K2Ni2CoF9 (P3m1, No. 156) by r2SCAN → calculated density 3.96 g/cm^3, energy of cohesion 4.16 eV atom⁻¹
CaSnN2 (R-3m, No. 166) by r2SCAN → cell volume per atom 19.4 Å3/atom
K3NbS4 (R3m) by r2SCAN → ΔE_f -1.43 eV atom⁻¹
Sr2PI (R-3m) by BLYP+D3(BJ) → cell volume per atom 33.4 Å3/atom
hcp La (P63/mmc), -2.25% biaxial strain in the (10-10) plane by PET-MAD-S 1.6 (machine-learned potential) → cell volume per atom 35.6 Å3/atom [measured: unstrained La (Fm-3m): volume = 37.03 Å³/atom (diffraction)]
MoWSi4 (Cmmm) by PET-OMat-S (machine-learned potential) → lowest zone-center optical phonon frequency (negative if imaginary) 182.2 1/cm
TlAgHfSe3 (Cmcm, No. 63) by r2SCAN → calculated density 8.02 g/cm^3, energy of cohesion 4.06 eV atom⁻¹
Ga2AlAs3 (P63mc, No. 186) by GFN1-xTB (tight binding) → energy difference ΔE with respect to the P3m1 arrangement having 17% dissimilar-atom pairs -8.474 meV per atom
FeOs3 (P63/mmc, No. 194) by r2SCAN → net magnetic moment μ 0.00 μ_B/atom
layered LiRhO2 by PBEsol → lowest zone-center optical phonon frequency (negative if imaginary) 148.9 1/cm
HgPtSeS (P21) by r²SCAN+rVV10 → net magnetic moment μ 0.00 μ_B/atom
Ca3Ni7Cu2 (R-3m, No. 166) by PBE → calculated density 6.12 g/cm^3, signed distance to the hull of all other phases (positive above) -10 meV per atom, energy of cohesion 4.01 eV atom⁻¹, DOS at E_F 0.88 per eV per atom
K2NaInP2 (Ibam) by HSE06 → calculated E_g 1.90 eV
Hg2GeTe4 (I-4, No. 82) by r²SCAN+rVV10 → calculated density 7.17 g/cm^3, signed distance to the hull of all other phases (positive above) -24 meV per atom, energy of cohesion 2.35 eV atom⁻¹
LaIrSi3 (I4mm, No. 107), +2% biaxial strain parallel to (001) by r2SCAN → DOS within ~0.2 eV of E_F 0.321 states/eV per atom, E_strain 10.24 meV per atom, mean in-plane stress (negative in compression) 4.367 GPa
half-Heusler MgAuSn (F-43m) by PBE → ΔE_f -0.45 eV atom⁻¹
A-lanthanum oxide, +3% biaxial strain parallel to (0001) by r2SCAN → calculated E_g 3.90 eV [measured: unstrained La2O3 (P-3m1): band gap = 5.4 eV]
Cd2AsI, sheet, two layers, turned 180°, I over a hollow by PBE+D3(BJ) → interlayer binding energy E_b of the two sheets 0.288 J/m²
NaCa4(BO3)3 (Pm, No. 6) by r²SCAN, of the electrons alone, at long wavelengths → index of refraction 1.719, birefringence 0.042
Cu2O (cuprous oxide) (Pn-3m, No. 224) by GW (G0W0 from PBEsol) → calculated E_g 1.33 eV [measured: band gap = 2.17 eV (300 K, direct)]
BaCoSO (Cmcm) by WC → calculated E_g 0.00 eV [measured: band gap = 1.3 eV (single crystal, 295 K, optical conductivity from reflectance)]
NaAu2CdGe2 (Imm2), (100) surface, 4.3 Å film by PET-OMat-S (machine-learned potential) → surface energy σ 0.46 J/m²
FrAlSiO4 (F-43m) by HSE06 → cell volume per atom 16.9 Å3/atom
Li5Sb4 (C2/m, No. 12) by r²SCAN+rVV10 → ΔE_f -0.45 eV atom⁻¹